Simulation summary

When RhCo2YSi2 (Imma, #74) is calculated with r2SCAN meta-GGA, the calculated band gap is 0.00 eV.
When BiAl2AsTe4 (P2/m, #10) is calculated with PET-OMat-S (machine-learned potential), the energy of formation is -0.05 eV per atom.
When Hf3ZrPd12 (P4/mmm) is calculated with r2SCAN meta-GGA, the states at the Fermi level per eV per atom of its element (Hf 5d) is 0.22, the states at the Fermi level per eV per atom of its element (Zr 4d) is 0.56 and the states at the Fermi level per eV per atom of its element (Pd 4d) is 0.037.
We ran r²SCAN+rVV10 on C16H10O5 (Pc, #7) and found that its electron density of states mass is 3.3 m_e, its effective density of conduction states at 300 K is 1.5e+20 per cm³, its distance to the next conduction band is 0.00 eV, its hole mass is 2.7 m_e, its hole density of states mass is 3.8 m_e and its effective density of valence states at 300 K is 1.8e+20 per cm³.
We ran r²SCAN+rVV10 with HSE06 band edges on the ZnGa2Te4(100)/BaHCl(001) interface and found that its valence offset (film less substrate) is 0.58 eV and its conduction offset (film less substrate) is -2.31 eV.
When AuNbZr (P4/nmm, #129) is calculated with r2SCAN meta-GGA, the field gradient Vzz (Nb) is 6.72 ×10²¹ V/m², the field gradient's asymmetry (Nb) is 0.00, the quadrupole coupling size (Nb) is 52.0 MHz and the highest NQR line (Nb) is 8.67 MHz.
When LiTa11Si24 (C2) is calculated with r2SCAN meta-GGA, the shear modulus is 142 GPa and the Young's modulus is 339 GPa.
When ScAcTeO6 (P312, #149) is calculated with r2SCAN meta-GGA, the energy above hull is 0.0 meV/atom, the cohesive energy is 5.72 eV/atom, the density is 6.20 g/cm³ and the formation energy with spin-orbit coupling is -2.722 eV/atom.
When Sr2BaH6 (Immm, #71) is calculated with r²SCAN + spin-orbit coupling, the valence spin splitting is 0.00 meV, the valence spin splitting coefficient α is 0.00 eV Å, the conduction spin splitting is 0.00 meV and the conduction spin splitting coefficient α is 0.00 eV Å.
We ran r²SCAN+U on a random alloy of Sr3V0.5Ti1.5O7 (I4/mmm) and found that its energy of formation is -3.31 eV per atom.
We ran HSE06 hybrid DFT on CdK2SiS3Te (Cm, #8) and found that its calculated band gap is 2.15 eV.
We ran r2SCAN meta-GGA on Al4La (I4/mmm, #139) and found that its rms displacement at 298 K (La, c) is 0.102 Å, its rms displacement at 298 K (La, perpendicular to c) is 0.090 Å, its rms displacement at 298 K (Al, c) is 0.099 Å and its rms displacement at 298 K (Al, perpendicular to c) is 0.105 Å.
We ran r2SCAN meta-GGA on VCu3O6 (Cmc2_1, #36) and found that its rms displacement at 298 K (O, a) is 0.107 Å, its rms displacement at 298 K (O, b) is 0.135 Å and its rms displacement at 298 K (O, c) is 0.105 Å.
We ran r²SCAN+rVV10 with HSE06 band edges on the Sr2B2O5(001)/Sc2Se3(001) interface and found that its valence offset (film less substrate) is -3.25 eV and its conduction offset (film less substrate) is 1.67 eV.
We ran GGA-PBEsol on AlTlF6 (R-3, #148) and found that its energy of formation is -2.64 eV per atom.
We ran r²SCAN+U on TaMnBa2O6 (I4/mmm, #139) (at 600 K) and found that its median free path (heat carriers) is 11 nm, its median speed (heat carriers) is 3.0 km/s and its median lifetime (heat carriers) is 4.2 ps.
When SrSbO3 (C2/m, #12) is calculated with HSE06 hybrid DFT, the calculated band gap is 1.82 eV.
When Ag3Te (0001) (P6_3/mmc, #194) (4.7 Å film) is calculated with GGA-PBEsol, the work function is 4.40 eV.
When Ba3Al3Si2 (Cmcm) is calculated with r²SCAN, from the optical spectrum, the plasma energy of the free electrons is 2.03 eV.
We ran HSE06 hybrid DFT on the (110) surface of zinc-blende InP (F-43m) (ending in InP over InP, from the bulk band edges) and found that its surface ionization energy is 5.57 eV. As measured, it has a surface ionisation energy of 5.85 eV ((110) face, photoemission).
When Sn2InAuBa (Imm2, #44) is calculated with r2SCAN meta-GGA, the colour CIELAB (L*) is 80, the colour CIELAB (a*) is 0.00, the colour CIELAB (b*) is -2 and the colour CIELAB (C*) is 2.
When HfTi2Se6 (P-31m) is calculated with HSE06 hybrid DFT, the calculated layer band gap is 0.50 eV.
We ran HSE06 hybrid DFT on I-42d ZnGeP2(101) on I-42d CuInS2(101), fit 2 (remark: this method missed its lab check) and found that its valence offset (film less substrate) is 0.16 eV and its conduction offset (film less substrate) is 0.84 eV.
When Ag4CaF6 (P1, #1) is calculated with r²SCAN shifted to the HSE06 gap, the refractive index at long wavelengths is 1.78, the electronic permittivity is 3.17, the refractive index at 589 nm is 1.83, the birefringence at long wavelengths is 0.018, the birefringence at 589 nm is 0.021 and the onset of direct absorption at 1 per μm is 2.88 eV.